pyrite-type RuS2 (Pa-3): calculated and measured properties

### Heat capacity at 300 K
| source | value | notes |
|---|---|---|
| DFT (r2SCAN) | 62.64 J/(K mol RuS2) | calculated |
| PET-OMAD-S (machine-learned potential) | 63.18 J/(K mol RuS2) | calculated |
| DFT (PBEsol) | 62.19 J/(K mol RuS2) | calculated |
| experiment | 62.2 J/(mol K) | heat capacity, pyrite type, 298 K |
| experiment | 60.81 J/(mol K) | heat capacity, powder, 298.15 K, adiabatic calorimetry |
| experiment | 14.861 cal/(mol K) | heat capacity, 298 K |

### Entropy at 300 K
| source | value | notes |
|---|---|---|
| PET-OMAD-S (machine-learned potential) | 58.02 J/(K mol RuS2) | calculated |
| DFT (PBEsol) | 55.77 J/(K mol RuS2) | calculated |
| DFT (r2SCAN) | 56.79 J/(K mol RuS2) | calculated |
| experiment | 56.04 J/(mol K) | standard entropy, powder, 298.15 K, adiabatic calorimetry |
| experiment | 48 J/(mol K) | standard entropy, cubic, 298 K |
| experiment | 54.4 J/(mol K) | standard entropy, pyrite type, 298 K |

### Volume
| source | value | notes |
|---|---|---|
| DFT (PBEsol) | 14.48 Å³/atom | calculated |
| OFR2 | 14.76 Å³/atom | calculated |
| hybrid DFT (HSE06) | 14.62 Å³/atom | calculated |
| PET-OMat-S (machine-learned potential) | 15.03 Å³/atom | calculated |
| vdW-DF3-opt2 | 14.86 Å³/atom | calculated |
| PBE0 | 14.64 Å³/atom | calculated |
| DFT (PBE) | 15.02 Å³/atom | calculated |
| r2SCAN+D3 | 14.69 Å³/atom | calculated |
| DFT-LDA | 14.24 Å³/atom | calculated |
| DFT (r2SCAN) | 14.89 Å³/atom | calculated |
| vdW-DF2 | 16.65 Å³/atom | calculated |
| r2SCAN0 | 14.63 Å³/atom | calculated |
| RPBE | 15.3 Å³/atom | calculated |
| revPBE | 15.18 Å³/atom | calculated |
| experiment | 14.72 Å³/atom | diffraction |

### Band gap
| source | value | notes |
|---|---|---|
| B3LYP | 2.19 eV | calculated |
| PBE+D3 | 0.56 eV | calculated |
| GW (G0W0@PBEsol) | 0.55 eV | calculated |
| GW (G0W0@PBE) | 0.54 eV | calculated |
| revPBE | 0.60 eV | calculated |
| PBE0 | 2.54 eV | calculated |
| DFT-LDA | 0.45 eV | calculated |
| BLYP | 0.64 eV | calculated |
| rVV10 | 0.60 eV | calculated |
| GW (G0W0@HSE06) | 1.39 eV | calculated |
| DD-r2SCANH with spin-orbit coupling | 1.31 eV | calculated |
| vdW-DF3-opt2 | 0.49 eV | calculated |
| DFT (PBEsol) | 0.49 eV | calculated |
| mTASK, on the r2SCAN structure | 1.13 eV | calculated |
| experiment | 1.3 eV | - |